Calculated properties

As2S2Se in R-3m, -0.75% biaxial strain in the (0001) plane
functional: rev-vdW-DF2
volume per atom: 21.2 Å³ per atom

zhangpeishanite (barium chlorofluoride)
functional: rev-vdW-DF2
volume per atom: 23.1 Å³ per atom
experiment: volume 23.56 Å³/atom (diffraction)

Co₄Ga₅Pt in No. 83
functional: DFT (r2SCAN)
volume per atom: 12.4 Å³ per atom

CuMoNi in No. 107
functional: OFR2
volume per atom: 12.3 Å³ per atom